Calculated properties

Fe2P-type Mn2P by r2SCAN meta-GGA -> bulk modulus B0 112 GPa
F-43m BeS(100) on P-4m2 HgCdTe2(100) [zincblende (110)] by r2SCAN+rVV10 with HSE06 band edges -> VBO (film − the substrate) -1.08 eV, CBO (film − the substrate) 2.56 eV
Pt3Si (11-1) grown on HfS2 (0001) by r2SCAN+rVV10 -> shortest interfacial contact distance 2.37 angstrom, interface dipole 0.18 eV
orthorhombic Sc8BiSbTe6 (#42), +2% uniaxial strain along [010] by DFT (PBEsol) -> volume per atom 25.0 Å^3/atom
tetragonal perovskite PbTiO3, -2% uniaxial strain along [100] by mBEEF -> volume per atom 13.9 Å^3/atom; vs lab value: unstrained PbTiO3 (P4mm): volume 12.63 Å³/atom (diffraction)
monoclinic SrMgP3O2N5 (#14), C_N defect, site 4e at 0.32 0.02 0.7 by r2SCAN with HSE06 band edges -> ZPL position for electron capture by a center of charge 0 3.40 eV, E_rel (e⁻ capture at q = 0) 1.08 eV, average phonon energy for electron capture in charge state 0 92 meV, HR factor S, lower limit (e⁻ capture, charge state 0) 11.7, classical activation energy for non-radiative electron capture by a centre of charge 0 1.24 eV, Eem (radiative e⁻ capture, initial charge 0) 2.32 eV
tetragonal SrZnPF (#129), Li_Sr defect by HSE06 hybrid DFT -> (0/-) charge transition level above the VBM 0.05 eV, (0/-) charge transition level below the CBM 1.66 eV
cubic GdPt2 (#227) by r2SCAN meta-GGA -> average Bader volume per Gd atom 16.5 Å^3, average Bader volume per Pt atom 20.0 Å^3
cubic Au4GeBi (#216) by r2SCAN meta-GGA -> unscreened Drude plasma energy 4.37 eV, lowest bulk plasmon energy 11.87 eV, plasmonic FOM (−Re ε/Im ε) at 633 nm 0.01, solar-weighted absorptance of an optically thick sample 40 %, luminous transmittance of a 10 nm thick film 20 %, ⟨ε2^inter⟩ (800–2500 nm) 40
tetragonal Zr2NiIn (#123) by HSE06 hybrid DFT -> lowest optical-branch frequency at the BZ center (negative for an imaginary mode) 89.85 cm⁻¹
hexagonal Y6FeBi2 (#189) by r2SCAN+rVV10 -> magnetic moment per atom 0.05 μ_B/atom
orthorhombic Ag6Zn6Sn (#71) by r2SCAN meta-GGA -> unscreened Drude plasma energy 4.87 eV, smallest eigenvalue of the unscreened plasma frequency tensor 4.58 eV, lowest bulk plasmon energy 9.95 eV, plasmonic FOM (−Re ε/Im ε) at 633 nm 0.80, solar-weighted absorptance of an optically thick sample 25 %, luminous transmittance of a 10 nm thick film 15 %